Calculated properties

We ran r2SCAN+rVV10 on a hole trapped by its own lattice distortion in Al2Te5 (#12) (remark: no self-trapped carrier was found) and found that its energy gain of the trapped state over the delocalized state is 0.00 eV. When Mg2Si2AsP3 (C2) is calculated with r2SCAN meta-GGA, the atomic volume is 21.4 Å^3/atom. We ran r2SCAN meta-GGA on Co3Ge (#194) and found that its real dielectric function ε_1(633 nm) is -6.4 and its imaginary dielectric function ε_2(633 nm) is 23. When KLi2Sb3S6 (#12) is calculated with r2SCAN meta-GGA, the atomic volume is 23.4 Å^3/atom. When SbAsTeSe2 (R3m) is calculated with HSE06 hybrid DFT, the calculated minimum direct energy gap is 0.48 eV. When vanadium on the titanium site in SnTiO3 (#2) (1 out of 6) is calculated with DD-PBE0, the calculated largest energy gap near the Fermi level is 1.567 eV, the calculated ε(lowest unoccupied) − ε(highest occupied) is 1.567 eV, the net spin magnetic moment per cell is 1 μ_B and the largest on-site spin moment is 0.810 μ_B. Experiment gives undoped SnTiO3 (R-3) a band gap of 1.82 eV (powder, diffuse reflectance). When NbCo2Rh (#123) is calculated with r2SCAN meta-GGA, the 4d orbital population per Nb atom (occupied states) is 4.2, the mean energy of the filled niobium 4d states measured from the Fermi level is -3.30 eV, the 3d orbital population per Co atom (occupied states) is 7.8, the mean energy of the filled cobalt 3d states measured from the Fermi level is -2.08 eV, the 4d orbital population per Rh atom (occupied states) is 8.3 and the mean energy of the filled rhodium 4d states measured from the Fermi level is -3.27 eV. When Sr2SbAs2 (P4/mbm) is calculated with r2SCAN+rVV10, the ħω_p is 2.77 eV, the root-mean-square Fermi velocity is 3.71 ×10⁵ m/s, the product of electrical resistivity ρ and carrier mean free path λ is 28.8 ×10⁻¹⁶ Ω m², the smallest principal plasma frequency is 2.30 eV, the maximum plasma energy ħω_p is 3.54 eV and the resistivity–mean free path product along the best axis is 24.8 ×10⁻¹⁶ Ω m². We ran PBEsol+SOC on MnIrCoSi (F-43m) (at 12 GPa) and found that its net magnetization is 1.24 Bohr magnetons per atom. When Ga2Si2O7 (P21/c) is calculated with r2SCAN meta-GGA, the Pugh's ductility index (B/G) is 1.83, the longitudinal wave velocity is 7.28 km/s, the transverse sound velocity is 4.10 km/s, the Debye velocity is 4.56 km/s, the θ_Debye is 611 K and the minimum phonon thermal conductivity is 1.7 W/(m K). When AgFeCl3I (#1) is calculated with DFT (PBEsol), the atomic volume is 30.0 Å^3/atom. When conduction-band electrons in LaAuSb2 (#129) is calculated with r2SCAN + SOC (remark: The undoped crystal's own electrons and holes change the coefficient by 10 μV/K or more up to 10²¹ per cm³ at 300 K, up to 10²¹ at 600 K and up to 10²¹ at 900 K, and the second set's often at heavier doping and lower temperature too. Those values hang on the overlap, and on giving electrons and holes the same relaxation time. r2SCAN can close a real gap. HSE06 gives these bands no gap), the thermoelectric power (TEP) at 600 K with doping of 1e+21 per cubic centimetre is -6 μV/K. When Au2AlSn (P21/m) is calculated with r2SCAN meta-GGA, the resistivity–mean free path product along the worst axis is 15.9 ×10⁻¹⁶ Ω m². We ran r2SCAN meta-GGA on Li2Sc2PaSe6 (#12) and found that its effective hole mass along a direction 13° from the a axis is 30 m_e. We ran r2SCAN meta-GGA on Eu2BN2I (#11) and found that its size of the spin moment per europium atom with spin-orbit interaction included is 6.66 μ_B and its total spin moment M_spin with spin–orbit coupling (SOC) is 13.95 μB per formula unit. We ran r2SCAN meta-GGA on La3Ir8In (#160) and found that its total DOS at the Fermi energy calculated with SOC is 0.95 per eV per atom. When BaCm2F8 (#12) is calculated with r2SCAN meta-GGA, the formation energy is -4.25 eV/atom. When the SiO2/Si0.5Ge0.5(001) heterojunction with an interfacial Cl interstitial (1.62×10¹⁴ atoms/cm²) is calculated with HSE06 hybrid DFT (remark: a nearly equal site gives another shift; an idealized interface; this method failed its lab check), the interface segregation energy with respect to a bulk-like site in Si0.5Ge0.5 is -2.21 eV and the electron potential energy step due to the dopant, SiO2 side minus Si0.5Ge0.5 side is 0.18 eV. When Y2PtSi (P21/m) is calculated with r2SCAN meta-GGA, the electric field gradient V_zz at Si is 0.95 ×10²¹ V/m² and the quadrupole asymmetry parameter for silicon is 0.87. We ran PBEsol+SOC on Ba2IrZnN (#123) and found that its density of electronic states g(E) within roughly 0.2 eV on either side of the Fermi level is 0.459 states/eV per atom. When tin on the bismuth site (SnBi) in BiMg2O2(PO4) (#62) is calculated with r2SCAN with HSE06 band edges, the zero-phonon energy for electron capture at a centre of charge 0 is 2.60 eV, the structural relaxation energy after a defect of charge 0 captures an electron is 1.16 eV, the ⟨ħω⟩ (e⁻ capture, initial q = 0) is 58 meV, the lower bound on the HR factor for electron capture at charge 0 is 20.2, the classical CC-diagram barrier to nonradiative electron trapping by a defect of charge 0 is 0.44 eV and the luminescence peak if a centre of charge 0 captures an electron radiatively is 1.44 eV. We ran r2SCAN meta-GGA on Ac4O2S3F2 (#164) (T/K = 600) and found that its frequency below which phonons contribute 50% of κ_L is 53 1/cm and its frequency below which phonons contribute 90% of κ_L is 113 1/cm. When holes in Ba2Ge5Si3O18 (#174) is calculated with r2SCAN + SOC, the thermoelectric power (TEP) at room temperature with doping of 1e+18 per cubic centimetre is 706 μV/K, the thermoelectric power (TEP) at room temperature with doping of 1e+19 per cubic centimetre is 507 μV/K, the thermoelectric power (TEP) at room temperature with doping of 1e+20 per cubic centimetre is 309 μV/K and the thermoelectric power (TEP) at room temperature with doping of 1e+21 per cubic centimetre is 110 μV/K. We ran r2SCAN meta-GGA on Ni3Sb2Se2 (#12) and found that its C44 is 42.7 GPa, its C55 is 39.7 GPa, its C66 is 45.4 GPa, its C15 is -16.6 GPa, its C25 is -3.1 GPa and its C35 is -2.5 GPa.